Calculated properties

WV2Cr (space group P4mm) | MACE-MPA-0 (machine-learned potential) | volume per atom 13.7 Å3/atom
ordered Li0.5Na0.5BiTe2 (space group Imma), Imma configuration, 46% heteroatomic pairs | PBEsol | volume per atom 30.3 Å3/atom
CuAg3V4O12 (space group Immm), +3% biaxial strain in the (001) plane | CHGNet 0.3.0 (machine-learned potential) | volume per atom 10.9 Å3/atom
V13W3 (space group Amm2) | r2SCAN | volume per atom 13.8 Å3/atom
Mg3Zr2 (space group R-3m) | r2SCAN | volume per atom 23.3 Å3/atom
HIORb2 (space group P2_1/m) | r2SCAN+rVV10 | volume per atom 28.8 Å3/atom
Al3AsBi3In (space group R3m) | r2SCAN | volume per atom 31.1 Å3/atom
Fr2LiCr3F12 (space group R-3m) | r2SCAN+U | volume per atom 15.2 Å3/atom
LiAgSO4 (space group I-4) | PBEsol | volume per atom 13.8 Å3/atom
Sr0.375Ba0.625Gd2O4 (space group Pnma), random alloy | r2SCAN | volume per atom 15.8 Å3/atom
rock-salt SnTe (space group Fm-3m) | r2SCAN+rVV10, at 300 K with vibrations | volume per atom 32.4 Å3/atom [lab value: volume = 31.45 Å³/atom (diffraction)]
CuNi5Pt4 (space group C2/m) | r2SCAN | volume per atom 12.8 Å3/atom
GdSSn (space group P4/nmm) | r2SCAN | volume per atom 28.9 Å3/atom
B2CdO6Pb (space group R-3) | PET-OMat-S (machine-learned potential) | volume per atom 11.8 Å3/atom
BaCuF7Fe (space group C2) | r2SCAN+U | volume per atom 13.1 Å3/atom [lab value: BaCuF7Fe (Cc): volume = 13.19 Å³/atom (diffraction)]
Na5AgAs2 (space group P63/mmc) | r2SCAN+rVV10 | volume per atom 24.7 Å3/atom
half-Heusler AgAsMg | r2SCAN | volume per atom 20.6 Å3/atom [lab value: volume = 20.25 Å³/atom (diffraction)]
CdSe (space group Cmc2_1) | r2SCAN | volume per atom 28.9 Å3/atom [lab value: CdSe (P63mc): volume = 28.05 Å³/atom (diffraction)]
Mn3Sn (space group Pmmn) | r2SCAN | volume per atom 16.2 Å3/atom [lab value: Mn3Sn (P63/mmc): volume = 15.77 Å³/atom (diffraction)]
CoP2Zr2 (space group P6_3/mmc) | r2SCAN | volume per atom 16.0 Å3/atom
BaNiO2 (space group Cmcm) | r2SCAN+U | volume per atom 15.7 Å3/atom [lab value: volume = 15.58 Å³/atom (diffraction)]
AgRuO3 (space group R-3c) | r2SCAN | volume per atom 12.7 Å3/atom
paraelectric hexagonal MnO3Y | r2SCAN | volume per atom 12.4 Å3/atom [lab value: MnO3Y (P63cm): volume = 12.52 Å³/atom (200 K, diffraction)]
Hf3Ni7Si4 (space group C2/m) | r2SCAN | volume per atom 13.0 Å3/atom
BiKP2S6 (space group P2_1) | r2SCAN | volume per atom 25.1 Å3/atom [lab value: volume = 24.25 Å³/atom (293 K, diffraction)]
alpha-AgGaO2 (space group R-3m), +1.5% uniaxial strain along [1-100] | BLYP+D3(BJ) | volume per atom 12.6 Å3/atom [lab value: unstrained AgGaO2 (Pna21): volume = 13.59 Å³/atom (293 K, diffraction)]
Mn2BO4 (space group Pnma) | r2SCANh | volume per atom 9.8 Å3/atom
ordered K0.5Na0.5O3At (space group R3) | PBEsol | volume per atom 15.6 Å3/atom
BeHgS2 (space group Pmc2_1) | SCAN+rVV10 | volume per atom 19.1 Å3/atom
Bi2O2S (space group Pnnm) | r2SCAN | volume per atom 18.1 Å3/atom
TiMo3 (space group Fm-3m) | EAM (force field) | volume per atom 16.0 Å3/atom
MgPd6Zn5 (space group Cmmm) | r2SCAN | volume per atom 14.2 Å3/atom